Computed values

Formula, Symmetry, Functional, Remark, Formation energy from the elements [eV atom⁻¹], experiment
InAu2Sb, Pm, GGA-PBEsol, -, -0.13, -
Ni3Sn-type Al3La, P63/mmc, HSEsol, -, -0.52, "formation enthalpy = -176 kJ/mol (powder, direct calorimetry)"
PAsTe3, P21/m, PET-OMat-S (machine-learned potential), -, 0.09, -
LaBa2SbO6, Pn-3, r²SCAN, -, -2.86, -
Al3InPAs3, R3m, GGA-PBEsol, -, -0.39, -
Pd-Cu-Zn compound PdCu3Zn6, P21/m, r²SCAN, -, -0.19, -
Cs2Ag2PbF6 (cesium silver lead fluoride), C2/m, r²SCAN, -, -2.13, -
Li3Al3Sb4 (lithium aluminum antimonide), P-42m, r²SCAN+rVV10, -, -0.35, -
chalcopyrite ZnGeSb2, -, LAK, doubtful: it includes the strain energy of another functional's geometry, -0.09, -
C4H7N5O2, P21/c, r²SCAN+rVV10, -, -0.26, -
Ba2Pt4In3Sb, P-4m2, r²SCAN, -, -0.83, -
Al4GaN2As3, I-4m2, r²SCAN+D3(BJ), -, -0.56, -